Simulation summary

We ran HSE06 on Ca3Al2O6 (R-3m) and found that its V/N is 13.8 Å^3/atom. Experiment gives Ca3Al2O6 (Pm-3m) a volume of 13.43 Å³/atom (diffraction).
When TiSn3 (P42/mnm) is calculated with PBEsol, the D_calc is 6.90 g/cm3, the energy relative to competing phases is 31 meV/atom and the density of states at the Fermi level is 0.36 per eV per atom.
We ran r2SCAN on B2 ScAg (Pm-3m) and found that its Im ε_inter at ħω = 3 eV is 7.9 and its Im ε_inter at ħω = 5 eV is 5.4.
When La3AgAl3Ge2 (P-62m) is calculated with r2SCAN, the avg. Im ε_inter for λ from 800 to 2500 nm is 33.
We ran r2SCAN+rVV10 on La4Au2Bi (I-42d) and found that its incompressibility is 50 GPa.
When Ba4Zr3O10(1 0 0) (I4/mmm) (Ba4Zr3O10-terminated, with Ba4Zr3O10 beneath) is calculated with r2SCAN, the surface energy γ is 1.08 J/m^2.
When FePaF6 (Immm) is calculated with HSE06, the theoretical band-gap energy is 3.59 eV.
When CaLaPd2Al4 (Amm2) is calculated with r2SCAN, the average QTAIM charge of Ca is 1.37 e, the average QTAIM charge of La is 1.40 e, the average QTAIM charge of Pd is -3.08 e and the average QTAIM charge of Al is 0.85 e.
When Ag2CuAlF6 (C2/m) is calculated with r2SCAN, the electron DOS effective mass is 1.2 m0, the NC (300 K) is 3.4e+19 per cm³, the energy separation between the two lowest conduction bands is 3.44 eV, the valence-band hole effective mass is 7.0 m0, the effective hole mass for density of states calculations is 15 m0 and the VB effective density of states at 300 K is 1.5e+21 per cm³.
When YMg11 (I41/amd) is calculated with r2SCAN, the perceptual lightness L* is 92, the redness (a*) is 0.00, the b* is 0.00 and the C* value in CIELAB color space is 0.00.
We ran r2SCAN on La2Ni2Ga3Sn (Cmmm) and found that its zz component of the La electric-field-gradient tensor in its principal axis system is 3.35 ×10²¹ V/m², its EFG asymmetry (La) is 0.23, its magnitude of CQ(La) is 16.7 MHz, its highest-frequency La NQR line is 3.55 MHz, its zz component of the Ni electric-field-gradient tensor in its principal axis system is -2.49 ×10²¹ V/m² and its EFG asymmetry (Ni) is 0.24.
When Cd2MgSeTe2 (Cm) is calculated with PBEsol, the frequency of the lowest Γ-point optical mode (negative values denote imaginary frequencies) is 37.96 cm-1.